Computed values

lanthanum hafnium tantalum oxide LaHfTaO₆ [P3̄1c] by r2SCAN+SOC => spin splitting of the valence band 0.00 meV, linear-in-k valence-band spin-splitting parameter 0.00 eV Å, conduction band spin-splitting energy 0.00 meV, spin-splitting coefficient α for conduction electrons 0.00 eV Å
AuZn [P2/m] by r2SCAN meta-GGA => volume per atom 15.6 Å³ per atom; vs measured: AuZn (Pm-3m): volume 16.23 Å³/atom (diffraction)